Simulation summary

[DFT-HSE06] K2CdSiTe4 (I-42m), (100) surface, 4.2 Å film: surface electron affinity = 2.99 eV
[r2SCAN+rVV10] monoclinic VOF3 (P2_1/c), (001) slab, top layer F, then O, from the bulk band edges: surface electron affinity = 6.39 eV
[mTASK] monoclinic ordered Sr0.2Ca0.8S (C2/m), (100) slab, slab thickness = 5.8 Å: surface electron affinity = 0.56 eV
[DFT-HSE06] monoclinic ZnH2Se2O8 (P2_1/c), (010) slab, top layer O (out of 3 O), then Se, 2 O (out of 3 O), O and ZnH, from the bulk band edges: surface electron affinity = 5.85 eV
[r2SCAN+rVV10] cubic InAs (F-43m), (100) slab, top layer half a layer of In, then As, from the bulk band edges: surface electron affinity = 4.63 eV; vs experimental value: InAs (F-43m): surface electron affinity = 4.9 eV
[DFT-r2SCAN] Cs2CrO4 (Pnma), (101) surface, ending in 2 O over Cs, from the bulk band edges: surface electron affinity = 2.61 eV
[DFT-r2SCAN] monoclinic ordered GeTe0.2Se0.8 (C2/m), (101) slab, top layer Ge5TeSe4, then Ge5TeSe4, from the bulk band edges: surface electron affinity = 3.73 eV
[DFT-HSE06] rhombohedral Ti2FeNiSb2 (R3m), (10-11) slab, top layer Fe, then Ti, from the bulk band edges: surface electron affinity = 2.50 eV
[DFT-HSE06] tetragonal Cs2CuBrCl6 (I4/mmm), (100) slab, slab thickness = 3.7 Å: surface electron affinity = 5.66 eV
[r2SCAN+rVV10] tetragonal CuGaGeTe4 (I-4), (101) slab, top layer Te, then Ge, from the bulk band edges: surface electron affinity = 5.05 eV
[DFT-r2SCAN] calcite-type ScBO3 (R-3c), (10-17) surface, ending in half a plane of ScO2 over BO, from the bulk band edges: surface electron affinity = 2.61 eV
[DFT-r2SCAN] tetragonal Na3PS4 (P-421c), (001) surface, ending in 2 S over Na, from the bulk band edges: surface electron affinity = 3.18 eV
[DFT-HSE06] orthorhombic Zr3WN6 (Cmc2_1), (110) slab, top layer N, then ZrN, from the bulk band edges: surface electron affinity = 3.32 eV
[DFT-r2SCAN] orthorhombic Ca2PO3N (Pnma), (100) slab, top layer O, then Ca, from the bulk band edges: surface electron affinity = -0.61 eV
[DFT-HSE06] hexagonal Ba12Cl5F19 (P-62m), (11-20) slab, top layer 2 F, then 2 Cl, from the bulk band edges: surface electron affinity = 0.61 eV
[DFT-HSE06] monoclinic ordered In0.4Al0.6P0.8Sb0.2 (Cm), (010) slab, slab thickness = 8.2 Å: surface electron affinity = 3.94 eV